First-principles data

* AlH3 (Immm): rev-vdW-DF2 volume per atom 9.1 Å³/atom; vs expt.: AlH3 (Pnnm): volume 9.52 Å³/atom (293 K, diffraction)
* Ge$_2$H$_2$Cl$_4$ (P2$_1$/c): DFT-LDA volume per atom 19.3 Å³/atom
* CaYIn (P63/mmc): r²SCAN volume per atom 29.2 Å³/atom
* Ga3InDy4O12 (#206): r²SCAN volume per atom 12.7 Å³/atom
* Ta$_3$Pt$_4$Cu (Pmmm): HISS volume per atom 15.4 Å³/atom
* MgV$_3$O(PO$_4$)$_3$ (P2$_1$): r²SCAN+U volume per atom 12.0 Å³/atom
* C$_3$H$_5$N$_7$O$_2$ (Cc): r²SCAN+rVV10 volume per atom 9.3 Å³/atom; vs expt.: volume 9.75 Å³/atom (173 K, diffraction)
* Dy$_2$Al$_3$Ge$_4$ (Cmce): r²SCAN volume per atom 19.1 Å³/atom
* PuRu3C (Pm-3m): r²SCAN volume per atom 14.3 Å³/atom
* Y$_5$CTe$_5$ (C2/m): r²SCAN+rVV10 volume per atom 28.7 Å³/atom
* Cd5MgSTe5 (P3m1): PET-OMat-S (machine-learned potential) volume per atom 34.3 Å³/atom
* ZnAl2Se4 (P-42m): HISS volume per atom 23.7 Å³/atom; vs expt.: ZnAl2Se4 (I-4): volume 23.58 Å³/atom (diffraction)
* AuCl$_3$ (P2$_1$/c), (001) in-plane biaxial strain of +2.25%: DFT-LDA volume per atom 24.0 Å³/atom; vs expt.: unstrained AuCl3 (P21/c): volume 26.81 Å³/atom (diffraction)
* PbUO$_4$ (Pbcm): r²SCAN+rVV10 volume per atom 15.1 Å³/atom
* Ca$_7$Ge$_3$N$_2$ (I4/mmm): r²SCAN volume per atom 23.4 Å³/atom
* SrTa$_4$O$_{11}$ (P6$_3$22), ε_[1$\bar{1}$00] = +1%, uniaxial: MACE-MPA-0 (machine-learned potential) volume per atom 13.5 Å³/atom; vs expt.: unstrained SrTa4O11 (P6322): volume 13.05 Å³/atom (295 K, diffraction)